PET-OMat-S+D3(BJ) (machine-learned potential) run on trigonal ordered Ge0.25Si0.75C (space group P3m1), uniaxial strain ∥ [0001]: +0.75% finished: strain-induced change in total energy = 0.872 meV/atom, applied uniaxial stress (σ > 0 for tension) = 3.615 GPa
DFT (PBEsol) run on CsCl-type YRh (remark: without LO-TO splitting) finished: ω_max(Γ) = 146 cm-1
DFT (r2SCAN) run on Ag2MnSnTe4 (space group I-42m) finished: site magnetic moment (max.) = 4.38 μ_B, volume magnetization μ0M = 0.00 T, magnetic energy difference ΔE = E_other − EFM (lowest-energy other order) = -14 meV per magnetic atom
DD-r2SCANH with spin-orbit coupling run on rhombohedral CsK2As7 (space group R3) finished: calculated electronic band gap = 2.84 eV
r2SCAN+rVV10 run on monoclinic Sr3Ge2N2 (space group P2_1/m) finished: atomic volume = 22.0 A^3/atom [expt.: volume 22.34 Å³/atom (diffraction)]
DFT (r2SCAN) run on cubic KBeP (space group P2_13) finished: atomic volume = 20.1 A^3/atom
rev-vdW-DF2 run on trigonal ordered Rb0.5Na0.5SnP (space group P-3m1) finished: atomic volume = 28.4 A^3/atom
DFT (PBE) run on antifluorite lithium selenide (space group Fm-3m), pressurized to 6 GPa finished: hole conductivity effective mass (directional harmonic mean) = 0.531 m0
r2SCAN+rVV10 run on rhombohedral BaTeSe6 (space group R-3) finished: magnetic moment = 0.00 μ_B/atom
HSE06@PBE run on cubic strontium chloride finished: calculated electronic band gap = 6.71 eV [expt.: band gap 7.5 eV (Cl K and L2)]
r2SCAN, for the best-conducting or the mean polarisation run on orthorhombic Zr2Se (space group Pnnm) (remark: above a zero of ε1 at 1.19 eV that is too damped to count) finished: lowest plasmon energy for the most conductive or the average polarisation = 19.38 eV
DFT (PBE) run on CuSbS2 (space group Pnma) finished: ρ = 4.39 g/cm3, energy above the convex hull of competing phases = 35 meV/atom, E_coh = 3.30 eV atom⁻¹ [expt.: density 4.95 g/cm³ (chalcostibite)]
r2SCAN+U run on orthorhombic LiFeO(SO4) (space group Pnma) finished: atomic volume = 10.7 A^3/atom
DFT (r2SCAN) run on rhombohedral LiTl2ScCl6 (space group R-3) finished: calculated electronic band gap = 4.09 eV
DFT (r2SCAN) run on tetragonal Ti2NH (space group I4_1/amd) finished: magnetic moment = 0.00 μ_B/atom
PET-OMAD-S (machine-learned potential) run on chalcopyrite CuAlS2 (space group I-42d) finished: K0 = 87 GPa [expt.: bulk modulus 94 GPa (chalcopyrite)]
r2SCAN+rVV10, harmonic run on tetragonal LiTaOCl4 (space group I-4) finished: lowest optical phonon frequency ω_opt(Γ) in r2SCAN (< 0 if imaginary) = -68 cm-1, highest Γ-point phonon frequency without LO-TO splitting (r2SCAN) = 424 cm-1, min. cell-doubling phonon freq. (r2SCAN, imaginary as negative) = -62 cm-1, wavenumber of the largest imaginary mode at the r²SCAN level (written as negative, 0 if absent) = -68 cm-1, r²SCAN maximum phonon frequency ω_max = 922 cm-1
DFT (PBEsol) run on half-Heusler LuNiSb finished: a-axis lattice constant = 6.184 Å, ρ = 9.983 g/cm3, nearest-neighbor distance averaged over all atoms = 2.678 Å [expt.: a = 6.219 Å (diffraction)]
PBE+D3(BJ) run on 4H-SnSe2 (space group P63mc), sheet, 1 layer finished: cleavage energy = 0.36 J/m^2
EAM (force field) run on rhombohedral AlNi (space group R-3m) (remark: doubtful: it relaxed to a cell whose proportions differ from the given one's by over 8%) finished: atomic volume = 13.8 A^3/atom [expt.: AlNi (Pm-3m): volume 11.96 Å³/atom (diffraction)]
PET-OMat-S (machine-learned potential) run on HfTiO4 (space group Pc), -0.8% biaxial strain in the (001) plane finished: strain-induced change in total energy = 1.452 meV/atom, average in-plane normal stress (+ tensile, − compressive) = -2.642 GPa
DFT (r2SCAN) run on monoclinic BAsO3 (space group Cc) finished: ρ = 3.23 g/cm3, energy above the convex hull of competing phases = 29 meV/atom, E_coh = 5.39 eV atom⁻¹
r2SCAN+rVV10 run on Tl2I3Br (space group I4mm) finished: ρ = 6.01 g/cm3, energy above the convex hull of competing phases = 31 meV/atom, E_coh = 2.30 eV atom⁻¹
r2SCAN+rVV10 run on rhombohedral La2SI (space group R-3m) finished: ΔHf = -1.85 eV atom⁻¹
DFT (r2SCAN) run on tetragonal Hf2Ir2PbBi (space group P-4m2) finished: K0 = 148 GPa
anisotropic Eliashberg theory in PBEsol run on cubic PdGaSi (space group F-43m) finished: critical temperature within the anisotropic Migdal–Eliashberg formalism = 2.5 K
r2SCAN+rVV10 run on hexagonal Ag2SnTe2 (space group P6_3/mmc) finished: ρ = 7.16 g/cm3, E_coh = 3.09 eV atom⁻¹
PBE0 run on LiIS3 (space group P63) finished: calculated electronic band gap = 3.25 eV
r2SCAN+D4 run on rhombohedral germanium diiodide (space group R-3m) finished: exfoliation energy per unit area = 9.8 meV/Å^2, depth of the highest occupied state below the vacuum level in an isolated layer = 6.04 eV, areal magnetization of an isolated monolayer = 0 μB per nm², calculated monolayer Eg,dir − Eg = 0.35 eV, calculated Eg(monolayer) − Eg(bulk) = 0.19 eV
DFT (PBEsol) run on rock-salt lithium hydride finished: Hill-averaged Poisson ratio = 0.072, polycrystalline longitudinal sound velocity = 10.78 km/s, transverse acoustic velocity vT in polycrystalline form = 7.325 km/s, Debye temperature from elastic constants = 1197 K [expt.: Poisson's ratio 0.106 (isotropic average of measured elastic constants), longitudinal speed of sound 10.67 km/s (polycrystal, 298 K, 6Li isotope, ultrasound), transverse speed of sound 7.18 km/s (polycrystal, 298 K, 6Li isotope, ultrasound), Debye temperature 1135 K (from elastic constants, from ultrasonic elastic constants)]
DFT (r2SCAN) run on Chevrel-phase YMo6S8 (space group R-3) finished: solar absorptance αs (flat surface) = 60 %, visible light transmission (VLT) at 200 nm film thickness = 0.0 %, ωp,mid/ωp,max (principal values) = 0.47, reflectance at 555 nm = 46 %, negative of the ratio of the real to the imaginary part of the permittivity at 555 nm = 0.00, reflectance difference between polarizations at 555 nm = 2 points
DFT (PBEsol) run on tetragonal ordered AlAs0.5Sb0.5 (space group P-4m2), -1% biaxial strain parallel to (001) (remark: without LO-TO splitting) finished: ω_max(Γ) = 362 cm-1